Computed values

We ran DFT (r2SCAN) on TiNbCr4 (F-43m) and found that its computed bandgap is 0.00 eV.

We ran hybrid DFT (HSE06) on scheelite-type yttrium arsenate and found that its computed minimum direct band gap is 6.14 eV.

We ran DFT-PBEsol on gamma-triphosphorus pentanitride ((001) plane strained biaxially by +2.4%, remaining dimensions unchanged) and found that its static εr is 10.6. Experiment gives P3N5 (amorphous) a static permittivity of 4.4 (film, 298 K, plasma-deposited, independent of frequency).

When ordered Mg0.25Zn0.75O (I-42m) (+3% biaxial strain parallel to (100)) is calculated with HSE06@PBE, the computed direct gap Eg,dir is 2.840 eV. Experiment gives Mg0.25Zn0.75O (alloy, P63mc) a band gap of 3.83 eV (film, optical absorption).

When Y2Br3 (yttrium sesquibromide) (C2/m) is calculated with hybrid DFT (HSE06), the computed minimum direct band gap is 1.26 eV.

We ran r2SCAN+rVV10 on PdTeS (P21) and found that its ρ_calc is 6.29 g/cm³ and its atomization energy per atom is 3.64 eV per atom.

When marcasite ruthenium diphosphide is calculated with hybrid DFT (HSE06), the computed bandgap is 1.21 eV. Measurements on RuP2 (Pnnm) find an optical gap of 0.8 eV (single crystal, 298 K, contains 0.85 wt% Sn from flux, optical absorption edge).

When BaAlGeH (P3m1) (temperature: 300) is calculated with self-consistent phonons (a learned potential corrected by r2SCAN, on DFT's structure as the potential relaxed it when warm), the static frequency of the softest supercell mode at 300 K from SCPH with an r2SCAN-corrected MLIP is 41 cm^-1, the static-limit frequency of the lowest-lying mode that doubles the unit cell, from SCPH at 300 K with a machine-learned potential corrected to the r2SCAN level is 68 cm^-1, the static frequency of the lowest Γ-point optical phonon at 300 K from SCPH with an r2SCAN-corrected potential is 105 cm^-1, the lowest optical phonon frequency at q = 0 in the static limit, if the mode is polar, at 300 K from SCPH with a machine-learned potential corrected to r2SCAN is 105 cm^-1, the degree of anharmonicity at 300 K (SCPH, machine-learned potential corrected to r2SCAN) is 0.31 and the volume at 300 K from SCPH with an r2SCAN-corrected machine-learned potential is 21.88 A^3/atom. Measurements on it find a volume of 21.32 Å³/atom (300 K, diffraction).